Computed values

## LaBO3 (lanthanum borate) [C2/c]
an estimate of Ce³⁺'s light (PBEsol ΔSCF and a learned potential's force constants, scaled to measurement) results
estimated energy of Ce³⁺'s 5d-4f emission: 3.46 eV

## GdNaCs2I6 [Fm-3m]
an estimate of Ce³⁺'s light (r²SCAN+U ΔSCF and a learned potential's force constants, scaled to measurement) results
estimated energy of Ce³⁺'s 5d-4f emission: 3.09 eV

## Hf2Al3Y2NaO12 [I41/acd]
an estimate of Ce³⁺'s light (PBEsol ΔSCF and a learned potential's force constants, scaled to measurement) results
estimated energy of Ce³⁺'s 5d-4f emission: 2.89 eV

## AlSr2BaO4F [I4/mcm]
an estimate of Ce³⁺'s light (r²SCAN+U ΔSCF and a learned potential's force constants, scaled to measurement) results
estimated energy of Ce³⁺'s 5d-4f emission: 3.27 eV

## Y2SiO7C [P-1]
an estimate of Ce³⁺'s light (r²SCAN+U ΔSCF and a learned potential's force constants, scaled to measurement) results
estimated energy of Ce³⁺'s 5d-4f emission: 3.37 eV

## B1 calcium sulfide
an estimate of Ce³⁺'s light (r²SCAN+U ΔSCF and a learned potential's force constants, scaled to measurement) results
estimated energy of Ce³⁺'s 5d-4f emission: 2.36 eV

## GdKI4 [P-1]
an estimate of Ce³⁺'s light (PBEsol ΔSCF and a learned potential's force constants, scaled to measurement) results
estimated energy of Ce³⁺'s 5d-4f emission: 3.23 eV

## BaHfP2O8 [C2/m]
an estimate of Ce³⁺'s light (r²SCAN+U ΔSCF and a learned potential's force constants, scaled to measurement) results
estimated energy of Ce³⁺'s 5d-4f emission: 4.11 eV

## Ba2TiO4 (barium orthotitanate) [P21/c]
an estimate of Ce³⁺'s light (r²SCAN+U ΔSCF and a learned potential's force constants, scaled to measurement) results
estimated energy of Ce³⁺'s 5d-4f emission: 2.94 eV